Computed values

Compound  Space group  Case  experiment  Method  Cell volume per atom [Å³/atom]
LaZnIn2  Cmcm, #63  -  -  DFT-r2SCAN  25.0
C  Fd-3m  -2.4% uniaxial strain along [111]  unstrained C (Fd-3m): volume 5.67 Å³/atom (303 K, diffraction)  r2SCAN+D4  5.5
Au2TaSe  R-3m, #166  -  -  DFT-r2SCAN  20.5
ZrWO4  I41/amd, #141  -  -  r2SCAN+U  10.6
Ta8Zn  I4/mmm, #139  -  -  DFT-r2SCAN  17.6
Ba3SnTi2O9  P-3m1  -  -  SevenNet-0 (machine-learned potential)  13.6
LaYbH2O4  Pm, #6  -0.8% biaxial strain in the (100) plane  -  DFT-HSE06  11.6
MgCd2Cl6  C2/m, #12  -  -  rVV10  24.4
La5Co2Pd  I4/mcm, #140  -  -  DFT-r2SCAN  25.8
KBaBAs2O8  Cc, #9  -  -  DFT-r2SCAN  15.6
Na2LiSb  Fm-3m, #225  -  -  DFT-HSE06  24.4
Na6Mn3Br14  P3, #143  -  -  r2SCAN+U+rVV10  29.4
CaCuSn2  Cmcm  -  -  DFT-r2SCAN  23.1
RbTl2ZnBr5  I4/mcm, #140  -  -  r2SCAN+rVV10  31.5
PtS2  R-3m, #166  -  PtS2 (P-3m1): volume 18.26 Å³/atom (diffraction)  r2SCAN+rVV10  19.3
Li2TlAlSe4  I-4  -1% biaxial strain in the (001) plane  -  DFT-PBEsol  24.6
VNiPt  Cmcm, #63  -  -  DFT-r2SCAN  13.0
YTi17Ir18  P4/mmm, #123  -  -  DFT-r2SCAN  15.1
stannite Cu2CdSnS4  -  -  -  r2SCANh  21.2
TlBi3O4Br2  Amm2, #38  -  -  DFT-r2SCAN  21.3
CrCoGe  Pnma  -  CrCoGe (P63/mmc): volume 12.43 Å³/atom (300 K, diffraction)  DFT-r2SCAN  13.1
AgSn2Sb3  Cc  -  -  r2SCAN+rVV10  33.6
Au2Zn2Al  Cmc21, #36  -  -  DFT-r2SCAN  16.4
SrYSc2Si2S2  Pmmn  -  -  DFT-r2SCAN  21.0